{"formula": "Ge2ICl3", "sg": "Cm", "case": "gap: HSE06, wavelength: 589, thickness: 500", "xc": "r²SCAN", "calculated Kane parameter E_p for the transition across the lowest direct bandgap [eV]": 2.40}
{"formula": "thallium tantalum selenide (Tl3TaSe4)", "sg": "I-43m, no. 217", "xc": "r2SCAN+rVV10", "mass per unit volume [g cm⁻³]": 7.55, "energy above the lowest-energy combination of other phases [meV per atom]": -40, "cohesive energy E_c [eV/atom]": 3.95}
{"formula": "m-LaVO4", "xc": "r²SCAN", "self-trapping energy of the electron polaron [eV]": 0.88, "electron polaron level below the CBM [eV]": 1.83, "E_CBM − E_level for an electron self-trapped on vanadium [eV]": 1.83}
{"formula": "LiAl2TaN4", "sg": "I-4", "xc": "r²SCAN", "E_f [eV/atom]": -1.33}
{"formula": "InGa3SeS3", "sg": "P3m1", "case": "+1.6% biaxial strain in the (0001) plane, other dimensions held", "xc": "PBE+D3(BJ)", "lowest ω_opt(Γ) (< 0 if imaginary) [cm^-1]": 16.47}
{"formula": "LiEuOSe", "sg": "P4/nmm", "xc": "r²SCAN", "mass per unit volume [g cm⁻³]": 5.94, "energy above the lowest-energy combination of other phases [meV per atom]": 16, "cohesive energy E_c [eV/atom]": 4.54, "DOS at the Fermi level [per eV per atom]": 0.48}
{"formula": "copper aluminum sulfide (CuAlS2)", "sg": "P3m1, no. 156", "xc": "r2SCAN+rVV10", "net spin moment [μB/atom]": 0.00}
{"formula": "UB2O6", "sg": "Fmm2, no. 42", "xc": "r2SCAN+rVV10", "mass per unit volume [g cm⁻³]": 3.98, "cohesive energy E_c [eV/atom]": 6.79, "expt.": "UB2O6 (C2/c): density 5.1 g/cm³ (calculated from X-ray cell, X-ray diffraction)"}
{"formula": "Mg2GeO3(TeO3)", "sg": "R-3", "xc": "r2SCAN+rVV10", "bulk modulus K [GPa]": 62}
{"formula": "BaPbBr2F2", "sg": "P4mm, no. 99", "xc": "HSE06", "calculated smallest valence-to-conduction band separation at the same k-point [eV]": 4.39}
{"formula": "iron nickel boride (FeNi3B3)", "sg": "Cc, no. 9", "xc": "SevenNet-l3i5 (machine-learned potential)", "isotropic shear modulus μ (Hill approximation) [GPa]": 74.15, "E_Hill [GPa]": 200.0}
{"formula": "CuS", "sg": "P-3m1", "xc": "r2SCAN+rVV10", "net spin moment [μB/atom]": 0.00}
{"formula": "NbVN2", "sg": "Pmm2", "case": "neutral N vacancy (next to 2 Nb and 4 V), 32-atom cell", "xc": "GGA-PBE", "average displacement of first-nearest-neighbor atoms away from the defect site [Å]": 0.035, "largest atomic shift in the host crystal [Å]": 0.062}
{"formula": "hexagonal close-packed Ag", "case": "+3% [1-100] uniaxial strain, lateral dimensions fixed", "xc": "GGA-PBEsol", "lowest ω_opt(Γ) (< 0 if imaginary) [cm^-1]": 68.75, "e-ph coupling constant": 0.156, "electronic MFP λ_e (T = 300 K) [nm]": 40.11, "expt.": "unstrained Ag (Fm-3m): electron–phonon coupling constant 0.11 (tunnelling)"}
{"formula": "Ba2AlTaO6", "sg": "P4/mmm", "xc": "HSE06@PBE", "calculated smallest direct gap [eV]": 3.175}
{"formula": "ordered Ga0.75Al0.25As", "sg": "Pm, no. 6", "case": "strained +1.5% in shear between [001] and [100]", "xc": "HSE06", "calculated smallest direct gap [eV]": 1.222, "expt.": "Ga0.75Al0.25As (alloy, F-43m): band gap 1.81 eV (film, 300 K, direct, reflectivity)"}
{"formula": "Mn2Ni3P3", "sg": "I4/mmm", "xc": "r2SCAN+rVV10", "largest local moment [μ_B]": 3.36, "saturation magnetisation μ_0M_s [T]": 0.00, "absolute spin polarisation at the Fermi level [%]": 10, "energy advantage of parallel spin alignment over the best alternative arrangement [meV per magnetic atom]": -171}
{"formula": "Sr7Ca9Ni2", "sg": "P-6m2", "xc": "r²SCAN", "atomic volume [Å^3/atom]": 43.6}
{"formula": "blue gold (AuIn2)", "case": "uniaxially strained by +0.5% along [001]", "xc": "SevenNet-0 (machine-learned potential)", "atomic volume [Å^3/atom]": 25.0, "expt.": "unstrained AuIn2 (Fm-3m): volume 22.91 Å³/atom (diffraction)"}
{"formula": "Mn2Pd4InSb", "sg": "P4/mmm", "xc": "r²SCAN", "bulk modulus K [GPa]": 135}
{"formula": "As2TeSe2", "sg": "R3m, no. 160", "xc": "r2SCAN+rVV10", "mass per unit volume [g cm⁻³]": 5.84, "energy above the lowest-energy combination of other phases [meV per atom]": 21, "cohesive energy E_c [eV/atom]": 2.88}
{"formula": "cubic KMgCl3", "xc": "GW (G₀W₀@PBE)", "calculated band gap E_g [eV]": 7.59}
{"formula": "lithium manganese arsenide (LiMnAs)", "sg": "Fddd, no. 70", "case": "double counting: following, kelvin: 600", "xc": "PBEsol+DMFT at 600 K", "magnetic-ion character at the poorer band edge in DMFT, set to 0 if gapless or if a wide band determines the gap [%]": 22}
{"formula": "InBPSb", "sg": "R3m, no. 160", "case": "(0001) biaxial strain, ε = +3%", "xc": "HSE06@PBE", "calculated band gap E_g [eV]": 0.95}
{"formula": "rock-salt YAs", "sg": "Fm-3m", "case": "-4.5% biaxial strain in the (001) plane, other dimensions held", "xc": "r²SCAN", "remark": "doubtful", "in-plane Drude plasma frequency [eV]": 2.387}
{"formula": "rubidium hydride (RbH)", "sg": "Fm-3m, no. 225", "case": "lattice fixed to that of KH", "xc": "GW (G₀W₀@PBE)", "calculated band gap E_g [eV]": 4.93}
{"formula": "NaNCO", "sg": "R3m, no. 160", "xc": "r²SCAN", "atomic volume [Å^3/atom]": 13.8, "expt.": "volume 13.93 Å³/atom (diffraction)"}
{"formula": "calcium zinc phosphide (CaZn2P2)", "sg": "P-3m1, no. 164", "case": "under 5 GPa pressure", "xc": "GGA-PBEsol", "atomic volume [Å^3/atom]": 17.5, "expt.": "CaZn2P2 (P-3m1) at ambient pressure: volume 19.31 Å³/atom (diffraction)"}
{"formula": "NaTiS2", "sg": "R-3m", "case": "j: 0.0, double counting: fixed, kelvin: 600", "xc": "PBEsol+DMFT at 600 K with J = 0 eV and a fixed double counting", "magnetic-ion character at the poorer band edge in DMFT, set to 0 if gapless or if a wide band determines the gap [%]": 0.0}
{"formula": "thorium tin carbide (Th3SnC)", "sg": "Pm-3m, no. 221", "xc": "r²SCAN", "net spin moment [μB/atom]": 0.00}
{"formula": "tetragonal GeS2", "sg": "I-42d, no. 122", "xc": "PBEsol+SOC", "reciprocal of the direction-averaged inverse hole effective mass [mₑ]": 0.559}
{"formula": "SrRhPb3", "sg": "I4mm", "case": "element: Sr", "xc": "PBEsol, harmonic", "lowest zone-centre optic phonon wavenumber calculated with PBEsol (negative when imaginary) [cm^-1]": 42, "highest Γ-point phonon frequency without LO-TO splitting (PBEsol) [cm^-1]": 187, "lowest phonon frequency at cell-doubling q-points (PBEsol, negative if imaginary) [cm^-1]": 16, "most negative phonon frequency (PBEsol, 0 if no imaginary modes) [cm^-1]": 0, "maximum phonon frequency (PBEsol) [cm^-1]": 195, "PBEsol mean phonon frequency ⟨ω⟩ [cm^-1]": 89}